Simulation summary

With PET-OMat-S (machine-learned potential), we obtain for CuCr2S4 in Fd-3m (started as Fd-3m) a V/N of 17.0 A^3/atom. When it is measured, the volume is 16.91 Å³/atom (diffraction).
Calculations on SnVRh2 in I4/mmm with r2SCAN yield a 400–700 nm absorption cross section per volume of a sphere in water in the small-particle limit of 11 μm²/μm³ and a 700–1350 nm absorption cross section per volume of a sphere in water in the small-particle limit of 4.5 μm²/μm³.
With HSE06, we obtain for ScYAs2 in P4/mmm a calculated Eg of 0.00 eV.
With r²SCAN+U, we obtain for UGdRa2O6 in Fm-3m a calculated Eg of 2.87 eV.
Calculations on In2PdRh in Fm-3m with r²SCAN+rVV10 yield a net magnetization of 0.00 μB/atom.
With r²SCAN+rVV10, we obtain for the (20-1) face of IrSrBa in P21/m a work function of 2.59 eV.
Calculations on AuZnF6 in R-3 with r2SCAN yield an average Bader volume of Zn of 8.4 Å³, an average Bader volume of Au of 13.1 Å³ and an average Bader volume of F of 13.6 Å³.
With r2SCAN, we obtain for Sn6Zn3Ca2 in Cmcm a plasma energy ħω_p of 3.25 eV, a vF,rms of 6.50 ×10⁵ m/s, a figure of merit ρ0λ of 33.0 ×10⁻¹⁶ Ω m², a lowest plasma frequency ωp of 2.46 eV, a max. plasma freq. of 3.63 eV and a ρλ product along the best axis of 27.3 ×10⁻¹⁶ Ω m².
Calculations on Na2SrPbBr6 in R3 with r2SCAN yield a lowest optical phonon frequency at Γ (imaginary shown as negative) of 44.32 1/cm.
With r2SCAN, we obtain for In4ScCaO8 in R3m an occupation n_2p per O atom of 5.0 and an occupied O 2p band center relative to the Fermi level of -5.26 eV.
With LDA, we obtain for RhCoTi4 in P4/mmm a density of states within about 0.2 eV of the Fermi energy of 0.726 states/eV per atom.
Calculations on FeCuF6 in R-3 with r²SCAN+U yield a conduction-band effective mass of 3.60 m_0.
Calculations on Pb3Cd2Se5 in R-3m with r2SCAN yield a conduction-band effective mass of 0.19 m_0.
With r²SCAN+rVV10, we obtain for MoMnSe4 in P-6m2 (at 600 K) a median group speed of heat-carrying modes in the direction of best heat conduction of 2.3 km s⁻¹ and a median relaxation time of heat-carrying phonons along the highest-κ direction of 16 ps.
Calculations on CdLiPO4 in I-4 with GW (G0W0 from r²SCAN) yield a calculated Eg of 6.03 eV.
Calculations on PtY2Se in R-3m with r2SCAN yield a minimum yttrium–platinum bond distance d_min of 2.83 Å and a minimum yttrium–selenium bond distance d_min of 2.99 Å.
With r2SCAN, we obtain for Pt3RhTa in C2/c an interband contribution to ε2 at 3 eV of 27 and an interband contribution to ε2 at 5 eV of 9.5.
Calculations on Cu5Y in F-43m with r2SCAN yield an enthalpy of formation of -0.17 eV atom⁻¹.
Calculations on C12H20N2OSi in P21 with r²SCAN+rVV10 yield a convex hull distance ΔE_hull of 208 meV per atom, a cohesive energy of 4.51 eV atom⁻¹ and a crystallographic density Dx of 1.35 g/cm3.
Calculations on Sn4ZnSe5 in I4 with LDA (remark: doubtful: it includes the strain energy of another functional's geometry) yield an enthalpy of formation of -0.40 eV atom⁻¹.
With HSE06, we obtain for PuCsSe2 in R-3m a calculated Eg of 1.56 eV.
Calculations on W5Mn3 in I4/mmm with PBEsol (remark: doubtful) yield an isotropic aggregate VS of 2.605 km s⁻¹ and an elastic-constant Debye temperature TD of 362.6 K.
With r2SCAN, we obtain for Ag2TeS3 in Cc a F_vib including zero-point energy at 50 K of 26 meV per atom, a F_vib including zero-point energy at 100 K of 19 meV per atom, a F_vib including zero-point energy at 200 K of -8 meV per atom, a F_vib including zero-point energy at 298 K of -45 meV per atom, a F_vib including zero-point energy at 600 K of -203 meV per atom and a F_vib including zero-point energy at 1000 K of -473 meV per atom.
With optB88-vdW, we obtain for Y_La in Ag3Pt2La in P6/mmm (1 in 6) (remark: doubtful: it includes the strain energy of another functional's geometry) a substitution energy of 0.39 eV.